Simulation summary

Within r²SCAN+rVV10, Sr5As2P6 in C2/m, No. 12 is found to have an energy above the ground-state hull of 12 meV per atom, a cohesion energy of 3.91 eV/atom and a D_calc of 3.77 g/cm3.

KCaSbI6 in P312, No. 149 was studied in r²SCAN+rVV10, where its energy above the ground-state hull equals 33 meV per atom, its cohesion energy equals 2.76 eV/atom, its D_calc equals 4.04 g/cm3 and its formation energy per atom including spin-orbit coupling equals -1.113 eV/atom.

Within r²SCAN+rVV10, Rb2AuBr5 in I4mm, No. 107 is found to have an energy above the ground-state hull of 28 meV per atom, a cohesion energy of 2.72 eV/atom, a D_calc of 4.65 g/cm3 and a formation energy per atom including spin-orbit coupling of -1.109 eV/atom.

Within r²SCAN+U, LaZnFe2O6 in Pm is found to have an energy above the ground-state hull of 122 meV per atom and a D_calc of 6.09 g/cm3.

manganese tetrafluoride (MnF4) in Cmce, No. 64 was studied in r²SCAN+U+rVV10, where its energy above the ground-state hull equals 55 meV per atom and its D_calc equals 3.90 g/cm3.

TlFeO3 in Pnma was studied in r²SCAN+U, where its energy above the ground-state hull equals 30 meV per atom, its D_calc equals 8.94 g/cm3 and its formation energy per atom including spin-orbit coupling equals -1.237 eV/atom.

K3ErSc2S6 in C2/m, No. 12 was studied in r2SCAN meta-GGA (remark: 4f levels left out), where its energy above the ground-state hull equals 5 meV per atom and its D_calc equals 3.30 g/cm3.

Within r²SCAN+rVV10, CsGaCl3 in P-1, No. 2 is found to have an energy above the ground-state hull of 0.0 meV per atom, a cohesion energy of 3.36 eV/atom and a D_calc of 3.30 g/cm3.

Na2Cu2HfSe4 in C2/m was studied in r2SCAN meta-GGA, where its energy above the ground-state hull equals 16 meV per atom, its cohesion energy equals 4.00 eV/atom, its D_calc equals 5.92 g/cm3 and its formation energy per atom including spin-orbit coupling equals -1.064 eV/atom.

Within r2SCAN meta-GGA, CuAsO4 in C2/c, No. 15 is found to have an energy above the ground-state hull of 57 meV per atom, a cohesion energy of 3.98 eV/atom and a D_calc of 4.15 g/cm3.

TlBCl4 in P-42_1c, No. 114 was studied in r²SCAN+rVV10, where its energy above the ground-state hull equals 11 meV per atom, its cohesion energy equals 3.53 eV/atom, its D_calc equals 3.78 g/cm3 and its formation energy per atom including spin-orbit coupling equals -1.177 eV/atom.

Within r2SCAN meta-GGA, YGaIrO6 in P-31c is found to have an energy above the ground-state hull of 34 meV per atom, a cohesion energy of 5.43 eV/atom, a D_calc of 6.79 g/cm3 and a formation energy per atom including spin-orbit coupling of -1.985 eV/atom.

Within r²SCAN+rVV10, C12H17N3O3 in P-1, No. 2 is found to have an energy above the ground-state hull of 226 meV per atom, a cohesion energy of 4.63 eV/atom and a D_calc of 1.41 g/cm3.

RbLiAcCl5 in C2/c, No. 15 was studied in r²SCAN+rVV10, where its energy above the ground-state hull equals 130 meV per atom, its cohesion energy equals 4.09 eV/atom, its D_calc equals 3.14 g/cm3 and its formation energy per atom including spin-orbit coupling equals -2.482 eV/atom.

KNpVBr6 in P-31c, No. 163 was studied in r²SCAN+U+rVV10, where its energy above the ground-state hull equals 63 meV per atom, its D_calc equals 4.38 g/cm3 and its formation energy per atom including spin-orbit coupling equals -1.635 eV/atom.

Within r2SCAN meta-GGA, U2O2Te in I4/mmm, No. 139 (remark: One compound that might be among its lowest competing phases, U17O31 (from the Materials Project, space group Cm, with 48 atoms in its primitive cell), went uncalculated, so the energy above the hull may be too low) is found to have an energy above the ground-state hull of 0.0 meV per atom.